According to DFT-r2SCAN, GdF3 (gadolinium(III) fluoride) (#176) has a volume of 14.1 Å³ per atom. According to DFT-PBEsol, GeSi3 (#115) (+3.6% (110) biaxial strain) has a volume of 21.5 Å³ per atom. At the r2SCAN+U level, CoSnF8 (#5) shows a volume of 12.3 Å³ per atom. In experiments on KPb2 (P63/mmc), the volume is 34.44 Å³/atom (diffraction). At the DFT-r2SCAN level, C14 Laves phase KPb2 shows a volume of 35.2 Å³ per atom.